r²SCAN predicts that Li3H3I2ClBr3 (space group Cm, monoclinic) (biaxial ε∥ = -0.5%, (001) plane) has a static dielectric constant of 4.9.

mBEEF predicts that strontium ruthenium iron oxide (SrRuFeO6) (space group P-31c, trigonal) (biaxial ε∥ = -4.5%, (0001) plane) has a largest spin moment on one atom of 2.374 μB.

r²SCAN predicts that a neutral Pd vacancy in Pd2In (space group Pnma) (site 4c at 0.16 0.25 0.57, Pd-rich) has a formation energy of 1.01 eV.

r²SCAN+U gives VSb2O5 (space group Pnma, orthorhombic) a bulk modulus of 27 GPa.

r²SCAN predicts that the Sr-Ga-Sn compound Sr2GaSn6 (space group Amm2, orthorhombic) has an interband ε2 (0.5 eV) of 100, an interband ε2 (0.75 eV) of 52, an interband ε2 (1 eV) of 31, an interband ε2 (1.25 eV) of 22, an interband ε2 (1.5 eV) of 20 and an interband ε2 (2 eV) of 21.

r²SCAN shifted to the HSE06 gap + spin-orbit coupling gives Rb2KIrF6 (space group C2/m) an onset of direct absorption at 1 per μm of 8.14 eV, a theoretical onset above band gap of 3.68 eV, an onset of direct absorption at 10 per μm of 9.12 eV, a direct absorption at 589 nm of 0.00 per μm and an efficiency of an ideal solar cell 0.5 μm thick by direct absorption of 0.0 %.

MACE-MPA-0 (machine-learned potential) predicts that LiC2O2 (space group C2/m) has a volume of 11.7 Å³/atom.

rVV10 predicts that HfZrTiTeS5 (space group P1) has a volume of 23.7 Å³/atom.

r²SCAN gives Sn5S4Te (space group R-3m, rhombohedral) (remark: without LO-TO splitting) a highest zone-center phonon of 221 cm-1.

rVV10 predicts that tetradymite-type Sb2Te2S has a volume of 31.2 Å³/atom.

HSE06 + spin-orbit coupling predicts that holes in Mg3TiO2(BO3)2 (space group Pmc21, orthorhombic) (remark: The holes are so heavy that they may hop rather than move in bands, which the calculation assumes) has a Seebeck coefficient at 600 K (doping 1e+18 per cm³) of 833 μV/K, a Seebeck coefficient at 600 K (doping 1e+19 per cm³) of 635 μV/K, a Seebeck coefficient at 600 K (doping 1e+20 per cm³) of 436 μV/K and a Seebeck coefficient at 600 K (doping 1e+21 per cm³) of 236 μV/K.

r²SCAN + spin-orbit coupling predicts that the V-Mo-Cr compound V5MoCr4 (space group P4/mmm, tetragonal) has a magnetic anisotropy constant of -0.12 MJ/m³ and a magnetic anisotropy energy of -0.010 meV per magnetic atom.

r²SCAN+D3(BJ) gives TaSn4S7Se3 (space group P3m1, trigonal) a density of states within about 0.4 eV of the Fermi level of 0.171 states/eV per atom.

r²SCAN predicts that barium zinc fluoride (BaZnF6) (space group R-3m, rhombohedral) (remark: has imaginary modes; may be too low, without LO-TO splitting) has a highest phonon frequency of 528 cm-1.

PBE0 gives CsHS (space group I4mm, tetragonal) a volume of 34.2 Å³/atom.

r²SCAN + spin-orbit coupling gives lithium aluminum boride (LiAlB14) (space group Imma, orthorhombic) a undoped Seebeck coefficient (900 K) of -355 μV/K.

HSE06 + spin-orbit coupling gives electrons in Ca4GeP4 (space group P42/nmc) a Seebeck coefficient at 300 K (doping 1e+18 per cm³) of -408 μV/K, a Seebeck coefficient at 300 K (doping 1e+19 per cm³) of -217 μV/K and a Seebeck coefficient at 300 K (doping 1e+20 per cm³) of -70 μV/K.

r²SCAN+rVV10 with HSE06 band edges gives N_Te in bismuth scandium telluride (BiScTe3) (space group R3m, rhombohedral) (Wyckoff position 3a at (0, 0, 0.82), chemical potentials most favourable to the defect) a formation energy with Fermi level in mid gap of 1.09 eV.

r²SCAN gives copper scandium selenide (CuScSe2) (space group P3m1, trigonal) a lowest optical phonon at the zone centre (negative if imaginary) of 80.04 cm⁻¹.

r²SCAN+U predicts that the (11-20) face of calcium nickel oxide (Ca4NiO6) (space group R-3c, rhombohedral) (top layer 2 Ca, then 2 O) has a surface energy of 1.10 J/m2.

r²SCAN gives yttrium iridium boride (Y3Ir8B6) (space group Fmmm, orthorhombic) a states at Fermi level with spin-orbit coupling of 0.16 per eV per atom and a cohesive energy with spin-orbit coupling of 6.71 eV/atom.

r²SCAN predicts that TiMnAu6 (space group C2/m) has a site moments (Ti) of 0.14 μB and a site moments (Mn) of 4.35 μB.

HSE gives the C_Si-Mg_Si complex in beta-Si3N4 (remark: the host may rearrange around C_Si–Mg_Si(+1)) a binding energy (positive if they attract) (C_Si(+1) + Mg_Si(0) → C_Si–Mg_Si(+1)) of 2.88 eV.

SevenNet-l3i5 (machine-learned potential) gives the (11-20) surface of Rb2RhF6 (space group P-3m1) (11.8 Å film) a surface energy of 0.27 J/m2.

r²SCAN gives the 119Sn Mössbauer spectrum of Pd-In-Sn compound Pd2In2Sn (space group Pmmn, orthorhombic) an isomer shift against CaSnO3 or SnO2 (Sn) of 1.95 mm/s, a quadrupole splitting (Sn) of -0.65 mm/s, a field gradient Vzz (Sn) of 7.23 ×10²¹ V/m² and a field gradient's asymmetry (Sn) of 0.73.

r²SCAN+rVV10 predicts that rubidium plutonium tin selenide (Rb3Pu3SnSe8) (space group R-3m, rhombohedral) has a sizes of spin moments (with spin-orbit coupling, Pu) of 4.52 μB and a net spin moment (with spin-orbit coupling) of 14.00 μB per formula unit.

GGA-PBEsol gives YBi3O4Se2 (space group Amm2, orthorhombic) (biaxial ε∥ = +1%, (001) plane) an energy relative to the unstrained cell of 2.311 meV/atom and a mean in-plane stress, positive in tension of 2.038 GPa.

r²SCAN predicts that BaVNiAs2 (space group I-4m2) has an elastic constant C13 of 49.05 GPa, an elastic constant C33 of 92.05 GPa, an elastic constant C44 of 33.91 GPa, a largest spin moment on one atom of 1.564 μB, a Poisson's ratio (Hill average) of 0.277 and a longitudinal speed of sound in a polycrystal of 4.303 km/s.

PET-OMAD-S (machine-learned potential) predicts that ZrGeO4 (space group I41/amd) has a volume of 11.7 Å³/atom. As measured, ZrGeO4 (I41/a) has a volume of 10.41 Å³/atom (diffraction).

r²SCAN+rVV10 gives KSnBrF2 (space group P21/m) a mean Bader basin volume (K) of 20.0 Å³, a mean Bader basin volume (Sn) of 25.2 Å³, a mean Bader basin volume (Br) of 40.5 Å³ and a mean Bader basin volume (F) of 14.8 Å³.

r²SCAN predicts that the Ba-Ag-In compound Ba3Ag2In3 (space group C2/m, monoclinic) has a formation energy of -0.42 eV/atom.

r²SCAN+rVV10 predicts that a film of cubic GeTe(100) on hexagonal GaS(0001) has a work of separation of 0.30 J/m², a shortest distance across of 3.67 Å and an interface dipole of 0.03 eV.